Simulation summary

[r2SCAN] InPd2Se3 (#164): intensity reflection coefficient at 450 nm = 58 %, intensity reflection coefficient at 550 nm = 53 %, intensity reflection coefficient at 633 nm = 52 %, intensity reflection coefficient at 650 nm = 52 %
[r2SCAN+SOC] LaCO (C2/m), holes: Seebeck coefficient α for a doping density of 1e+18/cm³ at 600 K = 749 uV/K, Seebeck coefficient α for a doping density of 1e+19/cm³ at 600 K = 551 uV/K, Seebeck coefficient α for a doping density of 1e+20/cm³ at 600 K = 354 uV/K, Seebeck coefficient α for a doping density of 1e+21/cm³ at 600 K = 166 uV/K
[revPBE] rock-salt UO: computed E_gap = 0.00 eV
[HSEsol] γ-CuBr (#216) (remark: without LO-TO splitting): top zone-centre optical mode = 144 1/cm; vs observed: highest zone-centre phonon = 135 cm⁻¹ (77 K, inelastic neutron scattering)